Ge5Te6 (space group Cc) by HSE06 hybrid DFT => calculated least direct gap 0.59 eV
HfTi2P (space group Cmcm) by r2SCAN meta-GGA => reflectance (450 nm) 48 %, reflectance (550 nm) 48 %, reflectance (633 nm) 52 %, reflectance (650 nm) 52 %
FrUZrTe$_5$ (space group Pmma) by r2SCAN+rVV10 => magnetisation 0.091 T, spin polarisation at Fermi level 48 %
MoRhPt (space group I4mm) by r2SCAN meta-GGA => density of states within about 0.2 eV of the Fermi level 0.765 states/eV per atom, mean Fermi velocity 5.115 10⁵ m/s
Bi$_7$Nb$_3$O$_{18}$ (space group P1), H interstitial defect (H$_\text{i}$), in the growth regime where the defect forms most readily by r2SCAN with HSE06 band edges => formation energy with Fermi level in mid gap 0.23 eV
BaEu2ZnO5 (space group Pnma) by r2SCAN meta-GGA => energy above hull 1 meV/atom, cohesive energy 5.21 eV/atom, density 7.48 g/cm³
pyrite-type RuS$_2$ (space group Pa-3) by PBE+D3 => energy of formation -0.69 eV per atom [measured: formation enthalpy = -205.9 kJ/mol, or -0.7113 eV/atom (298 K)]
CeBaLiBr6 (space group P-31c) by r2SCAN+U => distance to the next valence band of its spin 0.00 eV, distance to the valence top of the other spin 1.40 eV
Ti3Rh2Au3 (space group P-62m) by r2SCAN meta-GGA => plasma frequency 2.76 eV, rms Fermi velocity 2.58 ×10⁵ m/s, resistivity times mean free path 17.8 ×10⁻¹⁶ Ω m², lowest plasma frequency 2.66 eV, highest plasma frequency 2.95 eV, resistivity times mean free path along best axis 17.7 ×10⁻¹⁶ Ω m²
Ni$_8$Al$_3$C (space group P422) by BEEF-vdW => density of states within about 0.4 eV of the Fermi level 0.724 states/eV per atom
beta-Ga$_2$O$_3$, complex of C at the O position and Si at the Ga position (CO–SiGa) by PBE0 => transition level above valence band (+1/0) 3.39 eV, transition level above valence band (0/-1) 3.99 eV
AgSc$_5$S$_8$ (space group F-43m) by r2SCAN meta-GGA (remark: signs depend on the cell's orientation) => Pockels coefficient (r41) -0.64 pm/V
delafossite CuRhO2 (space group R-3m), electrons by r2SCAN+SOC (remark: The undoped crystal's own electrons and holes change the coefficient by 10 μV/K or more up to 10¹⁹ per cm³ at 900 K, and the second set's often at heavier doping and lower temperature too. Those values hang on the gap, and on giving electrons and holes the same relaxation time. r2SCAN usually makes a gap too narrow. HSE06 gives these bands a gap of 2.26 eV) => highest power factor over relaxation time (300 K) 21 ×10¹⁰ W/(m K² s), highest power factor over relaxation time (600 K) 56 ×10¹⁰ W/(m K² s), highest power factor over relaxation time (900 K) 98 ×10¹⁰ W/(m K² s)
BaS$_3$ (space group P-42$_1$m) by G0W0 with spin-orbit coupling => calculated band gap 3.02 eV [measured: BaS3 (P-421m): optical gap = 2.6 eV (give or take 0.1, at room temperature, from a Tauc plot of transmittance, on a polycrystalline film)]
(111)-oriented cubic In$_2$O$_3$ surface by r2SCAN meta-GGA => surface energy 1.01 J/m²
Hf$_3$TcRu$_2$ (space group P4/mmm) by r2SCAN meta-GGA => permittivity at 633 nm (ε1) 10, permittivity at 633 nm (ε2) 23